Calculations on V₂Mn₅Co₂Al₃ (space group P3̄m1, No. 164) with r²SCAN yield a net magnetization of 0.19 μB/atom.

With MPB, on r²SCAN+rVV10 with the gap of HSE06, we obtain for Cd₂GeS₄ (space group I4̄, No. 82) a minimum pitch between two waveguides at 1550 nm of 1752 nm.

With r²SCAN, we obtain for a neutral vacant titanium site (site 3 of 3) in Ti₇Co₃ (space group P6₃mc, No. 186) (40-atom cell) a maximum host-atom displacement of 1.091 Å.

Calculations on Cs₃K₂AgSb₂ (space group R3̄m, No. 166) (-4.5% biaxial strain in the (0001) plane) with PET-OMAD-S (machine-learned potential) (remark: without LO-TO splitting) yield a highest-frequency Γ mode without LO–TO splitting of 170 1/cm.

Calculations on CeAg2Ge2 (space group I4/mmm) with r²SCAN yield a g(EF) of 0.28 per eV per atom.

With r²SCAN, we obtain for AgRhTeO₆ (space group P3̄1c, No. 163) a Vzz at the Ag nucleus of -3.48 ×10²¹ V/m², an EFG asymmetry parameter η at the Ag site of 0.74, a Vzz at the Rh nucleus of -7.50 ×10²¹ V/m², an EFG asymmetry parameter η at the Rh site of 0.03, a Vzz at the Te nucleus of 6.35 ×10²¹ V/m² and an EFG asymmetry parameter η at the Te site of 0.38.

With r²SCAN+D3, we obtain for sillenite bismuth silicon oxide a bulk modulus K of 68 GPa. Measurements on it find a bulk modulus of 63 GPa (powder, synchrotron X-ray diffraction under pressure).

Calculations on the (110) facet of Nb₅Cu₄Si₄ (space group I4/m, No. 87) (Cu termination above NbCuSi) with r²SCAN yield a Δz of surface Cu (positive away from the slab center) of -0.24 Å.

Calculations on RbHg₂GaTe₄ (space group I222, No. 23) with GGA-PBEsol yield a lowest optical phonon frequency at Γ (imaginary shown as negative) of 18.39 1/cm.

With r²SCAN+rVV10, we obtain for La₆As₃Te₂Se (space group C2/m, No. 12) a hyperbolic window width of 0.00 eV and a mean imaginary dielectric constant ε₂ due to interband transitions at wavelengths of 800 to 2500 nm of 3.7.

With r²SCAN+D3(BJ), we obtain for nickel incorporated on the molybdenum sublattice in 2H-molybdenum diselenide (1 in 8) a substitution energy of 3.70 eV.

Calculations on AlF3 (space group Cmcm) with r²SCAN yield a lattice contribution to the thermal conductivity at room temperature, maximized over direction (Boltzmann equation, r2SCAN functional) of 13.40 W/m·K and a r2SCAN gain in phonon thermal conductivity at room temperature with all elements monoisotopic of 0 %.

Calculations on Ba4MgIr3O12 (space group R-3m) with r²SCAN yield an atomic volume of 13.9 Å³ per atom.

Calculations on the (001) facet of Sc₂V₄O₉ (space group P2/c, No. 13) (V termination above 3 O and Sc, from the bulk band edges) with r²SCAN+U yield a surface electron affinity χ of 3.26 eV.

With DFT-LDA, we obtain for Ga2SbTe3Se (space group Cm) (remark: doubtful: it includes the strain energy of another functional's geometry) an enthalpy of formation of -0.15 eV atom⁻¹.

Calculations on DyAl₃C₃ (space group P6₃/mmc, No. 194) with r²SCAN yield a B/G ratio of 1.14, a longitudinal acoustic velocity of 8.31 km s⁻¹, a shear wave velocity of 5.28 km s⁻¹, a mean acoustic wave velocity of 5.80 km s⁻¹, a Debye temperature (ΘD) of 745 K and a κ_min of 2.0 W/m·K.

Calculations on ScCoNi₂C (space group P4/mmm, No. 123) with r²SCAN yield a mean atoms-in-molecules (AIM) basin volume for Sc of 10.0 Å3, a mean atoms-in-molecules (AIM) basin volume for Co of 12.6 Å3, a mean atoms-in-molecules (AIM) basin volume for Ni of 12.7 Å3 and a mean atoms-in-molecules (AIM) basin volume for C of 8.7 Å3.

With rVV10, we obtain for a freestanding sheet of LiCrBr₄ (space group P2/m, No. 10) (2 layers) a cleavage energy Ecl of 0.31 J m⁻².

Calculations on LLF (space group I4₁/a, No. 88) with r²SCAN yield a band-gap shift per unit pressure of 27.2 meV/GPa, a computed bandgap volume deformation potential αV of -2.50 eV, a computed volume deformation potential of the minimum direct band gap of -2.35 eV and a B of 92.2 GPa. Measurements on LiLuF4 (I41/a) find a bulk modulus of 85 GPa (scheelite, 298 K, Birch-Murnaghan fit, synchrotron powder XRD).

With r²SCAN, we obtain for lanthanum vanadate (space group P4/nbm, No. 125) a band-gap shift per unit pressure of 1.7 meV/GPa, a computed bandgap volume deformation potential αV of -0.22 eV, a computed volume deformation potential of the minimum direct band gap of -0.45 eV and a B of 130 GPa. In the lab, LaVO4 (P21/c) shows a bulk modulus of 99 GPa (equation of state).

Calculations on Sc₄SbPTe₂ (space group P2/m, No. 10) with r²SCAN yield a plasma energy of 3.16 eV, a r.m.s. Fermi speed of 4.23 ×10⁵ m/s, an interconnect figure of merit ρλ of 21.9 ×10⁻¹⁶ Ω m², a minimum plasma energy ħω_p of 2.56 eV, a maximum plasma energy ħω_p of 3.68 eV and a resistivity × MFP along the best axis of 16.4 ×10⁻¹⁶ Ω m².

Calculations on tetragonal potassium tetrachloropalladate(II) (201)/rhombohedral cesium germanium iodide (112̄0) with r²SCAN+rVV10 with HSE06 band edges yield a barrier height for holes going from K₂PdCl₄ to CsGeI₃ of -2.07 eV and a barrier height for electrons going from CsGeI₃ to K₂PdCl₄ of -0.0855 eV.

Calculations on tetragonal tribasic sodium phosphate with r²SCAN yield an effective mass of holes in the a–b plane of 36 m0 and a c-axis hole effective mass of 21 m0.

With r²SCAN, we obtain for La₂AgGa₃ (space group P3m1, No. 156) a g(EF) of 0.18 per eV per atom.